tetragonal Ca2Zn4Ge3Si (P-4m2, No. 115) was studied in r²SCAN, where its unscreened intraband plasma energy equals 4.96 eV, its smallest principal value of unscreened ħω_p equals 1.67 eV, its energy of the lowest plasmon mode equals 14.13 eV, its fraction of incident sunlight absorbed by an opaque specimen equals 45 %, its visible transmittance T_vis at a film thickness of 10 nm equals 19 % and its spectral width of the hyperbolic regime equals 0.54 eV.
rhombohedral BiHfTe (R-3m, No. 166) was studied in r2SCAN+rVV10, where its E_f equals -0.48 eV/atom.
Within HSE06+D3(BJ), N2S3O (Cc) (at 8 GPa) (remark: without LO-TO splitting) is found to have an ω_max(Γ) of 1116 1/cm.
cubic TiW2Cr (F-43m, No. 216) was studied in r²SCAN, where its electronic density of states N(E_F) with SO coupling equals 0.89 per eV per atom and its atomisation energy per atom including spin-orbit effects equals 5.75 eV/atom.
Within r2SCAN+rVV10, orthorhombic Na2Si2S5 (Cmcm, No. 63) is found to have a cell volume per atom of 22.8 Å³ per atom. Experiment gives it a volume of 23.18 Å³/atom (diffraction).
Within r2SCAN with HSE06 band edges, a vacant vanadium site in monoclinic V2Te2O9 (P21/c, No. 14) (site multiplicity 4, Wyckoff letter e, coordinates 0.29 0.54 0.26) is found to have a zero-phonon line for hole capture in charge state -3 of 1.62 eV, a Franck–Condon shift for hole capture at charge -3 of 0.86 eV, a classical barrier height E_b for nonradiative h⁺ capture at q = -3 of 0.17 eV and a luminescence band maximum for radiative capture of a hole by the defect with charge -3 of 0.76 eV.
Within r²SCAN, monoclinic Na3Cd2ZrO6 (C2/m, No. 12) is found to have an E_f of -1.96 eV/atom.
The (11-20) surface of Mg2CdZnO4 (P3m1) (8.3 Å film) was studied in HSE, where its surface energy equals 1.03 J/m².
Sc2HfRu3 (P-3m1) was studied in r²SCAN, where its electronic density of states N(E_F) with SO coupling equals 0.56 per eV per atom and its atomisation energy per atom including spin-orbit effects equals 6.09 eV/atom.
Within r2SCAN+rVV10, K2Se2 (P-62m) is found to have a bulk elastic modulus of 19 GPa.
monoclinic Sr2InBiAs (P21/m, No. 11) was studied in r2SCAN+rVV10, where its reflectance at 450 nm equals 35 %, its reflectance at 550 nm equals 39 %, its reflectance at 633 nm equals 47 % and its reflectance at 650 nm equals 48 %.
Within r2SCAN+rVV10, the kagome CoSn (0001)/cubic ZrO2 (111) interface (remark: this method failed a lab check: work of separation) is found to have a work of separation W_sep of 1.42 J/m².